How well do first-principles methods describe B1 TiC?

Lattice constant a
- measured: 4.328 Å (B1 (NaCl), MC_x)
- measured: 4.324 Å (X-ray diffraction)
- calculated, DFT (PBEsol): 4.293 Å
- calculated, DFT (PBE): 4.334 Å
- calculated, MS2: 4.321 Å
- calculated, LAK: 4.353 Å
- calculated, PBE0: 4.304 Å
- calculated, vdW-DF-cx: 4.305 Å
- calculated, OFR2: 4.318 Å
- calculated, BEEF-vdW: 4.333 Å
- calculated, revPBE+D3: 4.27 Å
- calculated, DFT-LDA: 4.265 Å
- calculated, optB86b-vdW: 4.316 Å
- calculated, r2SCAN+rVV10: 4.321 Å
- calculated, HSE06 hybrid DFT: 4.303 Å
- calculated, r2SCAN meta-GGA: 4.333 Å

Formation energy
- measured: -185 kJ/mol, or -0.959 eV/atom (formation enthalpy, NaCl type, 298 K)
- measured: -184.1 kJ/mol, or -0.954 eV/atom (formation enthalpy, 298.15 K, oxygen bomb calorimetry)
- measured: -183.7 kJ/mol, or -0.952 eV/atom (formation enthalpy, 298 K, composition close to stoichiometric)
- calculated, DFT-LDA: -0.934 eV/atom
- calculated, r2SCAN+D3: -1.009 eV/atom
- calculated, PET-MAD-S 1.6 (machine-learned potential): -1.047 eV/atom
- calculated, r2SCAN-L: -0.949 eV/atom
- calculated, SevenNet-l3i5 (machine-learned potential): -0.906 eV/atom
- calculated, r2SCAN meta-GGA: -0.98 eV/atom
- calculated, MS2: -0.906 eV/atom
- calculated, r2SCAN+D4: -1.012 eV/atom
- calculated, DFT (PBE): -0.89 eV/atom
- calculated, revPBE+D3: -0.931 eV/atom
- calculated, HSE06+D3: -1.056 eV/atom
- calculated, HSEsol: -1.036 eV/atom
- calculated, DFT (PBEsol): -0.909 eV/atom
- calculated, HSE06 hybrid DFT: -0.977 eV/atom

Thermal expansion at 300 K
- measured: 7.4 10⁻⁶/K (fcc)
- measured: 7.2 10⁻⁶/K (cubic)
- measured: 7.7 10⁻⁶/K (NaCl type, 298 to 1273 K)
- measured: 7.6 10⁻⁶/K (cubic)
- calculated, DFT (PBE): 6.008 10⁻⁶/K
- calculated, DFT (PBEsol): 5.527 10⁻⁶/K
- calculated, PET-OMAD-S (machine-learned potential): 4.189 10⁻⁶/K
- calculated, a learned potential, quasi-harmonic to first order, on a structure that the potential relaxed and DFT didn't: 5.4 10⁻⁶/K
- calculated, r2SCAN meta-GGA: 5.9 10⁻⁶/K
- calculated, PBEsol, quasi-harmonic to first order: 5.7 10⁻⁶/K
- calculated, r2SCAN, quasi-harmonic to first order: 5.9 10⁻⁶/K